DFT results

At the HSE06 level, PaOBr (space group R-3m) shows a sizes of the largest moments within atomic spheres (Pa) of 0.79 μB.
According to HSE06, Mg3VO4 (space group Cmmm) has a sizes of the largest moments within atomic spheres (V) of 2.21 μB.
At the HSE06 level, Cs2NbCl4F2 (space group C2/m) shows a sizes of the largest moments within atomic spheres (Nb) of 0.42 μB.
At the HSE06 level, Li2CeAmMo4O16 (space group P-4) shows a sizes of the largest moments within atomic spheres (Am) of 5.50 μB and a sizes of the largest moments within atomic spheres (Ce) of 0.95 μB.
According to HSE06, Sr10CoFe4Mo5O30 (space group P1) has a sizes of the largest moments within atomic spheres (Fe) of 3.57 μB and a sizes of the largest moments within atomic spheres (Co) of 2.63 μB.
According to HSE06, Yb3TaO6 (space group C2/m) has a sizes of the largest moments within atomic spheres (Yb) of 0.97 μB.
When Fe(SO4)(OH) (Pnma) is measured, the ordered moment is 4.55 μB (for Fe, 4.2 K, neutron powder diffraction). At the HSE06 level, tavorite-type Fe(SO4)(OH) (space group C2/c) shows a sizes of the largest moments within atomic spheres (Fe) of 4.07 μB.
At the HSE06 level, FePtCl6 (space group C2/c) shows a sizes of the largest moments within atomic spheres (Fe) of 3.61 μB.
According to HSE06, Fe5Ge3O12 (space group Fdd2) has a sizes of the largest moments within atomic spheres (Fe) of 4.01 μB and a sizes of the largest moments within atomic spheres (O) of 0.13 μB.
At the HSE06 level, Mn3O4(OH)2 (space group C2/m) shows a sizes of the largest moments within atomic spheres (Mn) of 3.30 μB.
At the HSE06 level, FrRbVSe3 (space group C2/m) shows a sizes of the largest moments within atomic spheres (V) of 0.81 μB.
According to HSE06, Rb2OsOCl5 (space group I4mm) has a sizes of the largest moments within atomic spheres (Os) of 0.32 μB and a sizes of the largest moments within atomic spheres (O) of 0.26 μB.
According to HSE06, Ba2WF8 (space group C2/m) has a sizes of the largest moments within atomic spheres (W) of 0.91 μB.
At the HSE06 level, CrI2Cl (space group C2/m) shows a sizes of the largest moments within atomic spheres (Cr) of 2.93 μB.
At the HSE06 level, stoiberite (Cu5V2O10) shows a sizes of the largest moments within atomic spheres (Cu) of 0.74 μB and a sizes of the largest moments within atomic spheres (O) of 0.17 μB.
At the HSE06 level, orthorhombic Li3VF6 shows a sizes of the largest moments within atomic spheres (V) of 1.53 μB.
According to HSE06, FeRe2O8 (space group C2/m) has a sizes of the largest moments within atomic spheres (Fe) of 3.48 μB.
At the HSE06 level, Pd2RhO6 (space group P4_2/mnm) shows a sizes of the largest moments within atomic spheres (Rh) of 0.51 μB and a sizes of the largest moments within atomic spheres (O) of 0.12 μB.
Measurements on Li2NiW2O8 (P-1) find an ordered moment of 1.8 μB (triclinic, for Ni, 1.5 K, neutron powder diffraction). According to HSE06, Li2NiW2O8 (space group P-1) has a sizes of the largest moments within atomic spheres (Ni) of 1.72 μB.
At the HSE06 level, NaOs2Br8 (space group P-1) shows a sizes of the largest moments within atomic spheres (Os) of 0.54 μB.
According to HSE06, Sr2MgFeO6 (space group Fm-3m) has a sizes of the largest moments within atomic spheres (Fe) of 2.50 μB and a sizes of the largest moments within atomic spheres (O) of 0.20 μB.
According to HSE06, Ti3SeBr4Cl3 (space group P3) has a sizes of the largest moments within atomic spheres (Ti) of 0.82 μB.
According to HSE06, Y2NiPdO6 (space group C2/m) has a sizes of the largest moments within atomic spheres (Ni) of 1.65 μB.
According to HSE06, Am2TiVO6 (space group C2/m) has a sizes of the largest moments within atomic spheres (Am) of 5.78 μB and a sizes of the largest moments within atomic spheres (V) of 1.58 μB.